{"formula": "YAM (yttrium aluminium monoclinic)", "case": "Al-on-Y antisite, site 4e at 0.02 0.1 0.31, in the growth that favours it most", "xc": "r2SCAN with HSE06 band edges", "remark": "further charges may be stable", "formation energy (charge 0, Fermi level at VBM) [eV]": 1.98, "formation energy (charge -1, Fermi level at VBM) [eV]": 7.88, "formation energy (charge -2, Fermi level at VBM) [eV]": 13.40}
{"formula": "Rb2CaPaTe4", "sg": "P2/m, No. 10", "xc": "r2SCAN+rVV10", "net magnetic moment μ [μB/atom]": 0.0}
{"formula": "Sc7Rh2Se2", "sg": "Imm2, No. 44", "xc": "r²SCAN", "ratio of absorption cross-section to particle volume for a small sphere suspended in water at wavelengths of 400 to 700 nm [μm²/μm³]": 17, "ratio of absorption cross-section to particle volume for a small sphere suspended in water at wavelengths of 700 to 1350 nm [μm²/μm³]": 6.3}
{"formula": "Cu2CdSnS4 (copper cadmium tin sulphide)", "sg": "Pmn21, No. 31", "case": "Sb substituting for Sn", "xc": "r2SCAN with HSE06 band edges", "E_ZPL (hole capture, initial charge 0) [eV]": 0.68, "reorganisation energy λ for hole capture by a centre of charge 0 [eV]": 0.20, "mean phonon energy of the q → q + 1 hole-capture transition with q = 0 [meV]": 28, "lower-bound estimate of the Huang–Rhys parameter S for hole trapping in charge state 0": 7.1, "classical activation energy for non-radiative capture of a hole by the defect with charge 0 [eV]": 0.29, "emission peak energy for radiative hole capture in charge state 0 [eV]": 0.48}
{"formula": "Pd6PH2", "sg": "Pmma", "case": "spin-orbit: if heavy", "xc": "r2SCAN with the coupling to phonons", "r2SCAN electronic specific heat coefficient γ, including any spin-orbit correction [mJ/(mol K²)]": 12.65}
{"formula": "Y2Ni3", "sg": "Cmce", "case": "on the lattice of Sc2Ni3", "xc": "SevenNet-0 (machine-learned potential)", "VRH shear modulus G [GPa]": 41.13, "VRH-averaged elastic modulus E [GPa]": 114.7, "Hill-averaged Poisson ratio": 0.394, "polycrystalline longitudinal elastic wave velocity v_l [km s⁻¹]": 5.535, "S-wave velocity of the polycrystalline material [km s⁻¹]": 2.316, "Debye temperature from elastic constants [K]": 313.9}
{"formula": "Rb2MgUTe4", "sg": "P2/m, No. 10", "xc": "r2SCAN+rVV10", "calculated VBM–CBM gap [eV]": 0.0}
{"formula": "MnP-type zirconium monotelluride", "case": "neutral Zr monovacancy, Zr-rich", "xc": "r²SCAN", "E_f (unrelaxed) [eV]": 1.46}
{"formula": "Lu3Ni3Bi4", "sg": "I-43d", "xc": "r²SCAN", "theoretical density [g/cm³]": 11.65, "signed distance to the hull of all other phases (positive above) [meV/atom]": 107, "cohesive energy per atom [eV/atom]": 4.12, "DOS(E_F) [per eV per atom]": 0.47}
{"formula": "SrPd2Al", "sg": "R-3m", "xc": "PBEsol", "electronic density of states near the Fermi level (within about 0.2 eV) [states/eV per atom]": 0.467, "mean carrier speed at the Fermi energy [10⁵ m/s]": 6.333, "VRH shear modulus G [GPa]": 27.39, "VRH-averaged elastic modulus E [GPa]": 71.68, "elastic constant C11 [GPa]": 125.6, "elastic constant C12 [GPa]": 54.78}
{"formula": "NiP2O6", "sg": "C2/c", "xc": "r2SCAN+U and HSE06", "frequency of the most intense IR-active phonon [cm-1]": 888, "maximum IR mode intensity [km/mol]": 1520, "total intensity of the IR-active modes [km/mol]": 6827, "highest longitudinal-optic (LO) polar mode frequency [cm-1]": 1352}
{"formula": "BaPt", "sg": "P63/mmc", "xc": "r2SCAN+rVV10", "cell volume per atom [A^3/atom]": 30, "measured": "volume = 30.01 Å³/atom (293 K, diffraction)"}
{"formula": "Sc5ZrPd4", "sg": "P4/mmm, No. 123", "xc": "r²SCAN", "average net Bader charge per Sc atom [e]": 1.49, "average net Bader charge per Zr atom [e]": -0.82, "average net Bader charge per Pd atom [e]": -1.65}
{"formula": "cinnabar-type mercury(II) selenide", "case": "native Hg interstitial, in the growth that favours it most", "xc": "r2SCAN+rVV10 with HSE06 band edges", "remark": "further charges may be stable", "formation energy (charge +2, Fermi level at VBM) [eV]": -0.52, "formation energy (charge +1, Fermi level at VBM) [eV]": 0.84, "formation energy (charge 0, Fermi level at VBM) [eV]": 2.21}
{"formula": "alpha-caesium tin bromide", "case": "positive charge carriers (holes)", "xc": "r2SCAN+SOC", "remark": "The undoped crystal's own electrons and holes change the coefficient by 10 μV/K or more up to 10¹⁸ per cm³ at 600 K and up to 10¹⁸ at 900 K, and the second set's often at heavier doping and lower temperature too. Those values hang on the gap, and on giving electrons and holes the same relaxation time. r2SCAN usually makes a gap too narrow. HSE06 gives these bands a gap of 0.34 eV", "600 K Seebeck coefficient when doped to 1e+18 carriers per cubic centimeter [μV/K]": 172, "600 K Seebeck coefficient when doped to 1e+19 carriers per cubic centimeter [μV/K]": 88}
{"formula": "YScO3 (yttrium orthoscandate)", "sg": "Imma, No. 74", "xc": "r²SCAN", "effective mass of electrons [m0]": 0.81}
{"formula": "Ba2Ca2BiAsO", "sg": "I4mm, No. 107", "xc": "HSE06", "optical dielectric constant": 7.82, "optical index n": 2.80, "birefringence magnitude": 0.248, "normal-incidence reflectance below the band gap": 0.224, "electronic polarizability α_e [Å³ per formula unit]": 33.5}
{"formula": "ScHfRu2", "sg": "P4/mmm, No. 123", "xc": "r²SCAN", "worst-axis ρ_0λ [×10⁻¹⁶ Ω m²]": 11.4}
{"formula": "Y3Au3Sb4", "sg": "I-43d", "case": "temperature: 300, bands: hse06, carriers: electrons, doping: 19", "xc": "phonons at Γ and the response to a field (r2SCAN)", "static relative permittivity supplied to AMSET": 30.9, "effective polar-optical-phonon (POP) energy [meV]": 14}
{"formula": "La6PdAg2", "sg": "Amm2", "xc": "r²SCAN", "theoretical density [g/cm³]": 6.98}
{"formula": "CsAuP2S7", "sg": "C2/c", "xc": "r2SCAN+rVV10 shifted to the HSE06 gap", "n_∞": 2.31, "optical dielectric constant": 5.33, "n(589 nm)": 2.49, "long-wavelength birefringence": 0.386, "Δn(589 nm)": 0.547, "E_onset (direct absorption, α = 1/μm) [eV]": 2.53}
{"formula": "Rb2ZrSi2O7", "sg": "P21/m, No. 11", "xc": "r²SCAN", "ΔE(VB1–VB2) [eV]": 0.01}
{"formula": "VNi2Al3", "sg": "P4/mmm, No. 123", "xc": "r²SCAN", "plasma frequency ω_p [eV]": 3.64, "rms electron group velocity at E_F [×10⁵ m/s]": 4.51, "ρ·λ [×10⁻¹⁶ Ω m²]": 17.6, "lowest Drude plasma frequency [eV]": 2.77, "ħω_p (max) [eV]": 4.01, "resistivity × MFP along the best axis [×10⁻¹⁶ Ω m²]": 14.2}
{"formula": "rhombohedral yttrium oxide fluoride", "sg": "R-3m, No. 166", "case": "Ru interstitial", "xc": "DD-RSH-CAM", "remark": "further charges may be stable", "E_ZPL (hole capture, initial charge +1) [eV]": 5.14, "reorganisation energy λ for hole capture by a centre of charge +1 [eV]": 1.64, "mean phonon energy of the q → q + 1 hole-capture transition with q = +1 [meV]": 57, "lower-bound estimate of the Huang–Rhys parameter S for hole trapping in charge state +1": 28.8, "classical activation energy for non-radiative capture of a hole by the defect with charge +1 [eV]": 1.88, "emission peak energy for radiative hole capture in charge state +1 [eV]": 3.51}
{"formula": "InTc3O12", "sg": "R3c, No. 161", "xc": "r²SCAN", "number of 5s electrons per indium atom in filled states": 0.4, "occupied In 5s band center relative to the valence band maximum [eV]": -5.41, "number of 5p electrons per indium atom in filled states": 0.6, "occupied In 5p band center relative to the valence band maximum [eV]": -3.74, "number of 4d electrons per technetium atom in filled states": 4.2, "occupied Tc 4d band center relative to the valence band maximum [eV]": -3.90}
{"formula": "RbYHgO3", "sg": "P21/m", "xc": "r2SCAN shifted to the HSE06 gap", "n_∞": 1.90, "optical dielectric constant": 3.62, "n(589 nm)": 1.95, "long-wavelength birefringence": 0.264, "Δn(589 nm)": 0.301, "Abbe number V_d": 24}
{"formula": "AgBiCr2O8", "sg": "I-4", "case": "electrons", "xc": "r2SCAN+SOC", "remark": "The undoped crystal's own electrons and holes change the coefficient by 10 μV/K or more up to 10¹⁸ per cm³ at 900 K, and the second set's often at heavier doping and lower temperature too. Those values hang on the gap, and on giving electrons and holes the same relaxation time. r2SCAN usually makes a gap too narrow. HSE06 gives these bands a gap of 2.28 eV", "300 K Seebeck coefficient when doped to 1e+18 carriers per cubic centimeter [μV/K]": -679, "300 K Seebeck coefficient when doped to 1e+19 carriers per cubic centimeter [μV/K]": -481, "300 K Seebeck coefficient when doped to 1e+20 carriers per cubic centimeter [μV/K]": -288, "300 K Seebeck coefficient when doped to 1e+21 carriers per cubic centimeter [μV/K]": -116}
{"formula": "K2AgF5", "sg": "C2/c, No. 15", "xc": "r²SCAN", "cohesive energy per atom [eV/atom]": 3.28, "theoretical density [g/cm³]": 3.30}
{"formula": "Pb2TeO5", "sg": "C2/c", "case": "electrons", "xc": "HSE06+SOC", "(S²σ/τ)_max at T = 300 K [×10¹⁰ W/(m K² s)]": 5.5, "(S²σ/τ)_max at T = 600 K [×10¹⁰ W/(m K² s)]": 15, "(S²σ/τ)_max at T = 900 K [×10¹⁰ W/(m K² s)]": 29}
{"formula": "Ag5Al3", "sg": "P1", "xc": "r²SCAN", "d_NN(Ag–Al) [Å]": 2.74}
{"formula": "SnAs2Se4", "sg": "R-3m", "xc": "r2SCAN+rVV10", "calculated minimum direct energy gap [eV]": 0.53, "calculated E_g (with SOC) [eV]": 0.35}
{"formula": "AgMnP2O7", "sg": "P21/c, No. 14", "xc": "r2SCAN+U", "effective mass of electrons [m0]": 6.50}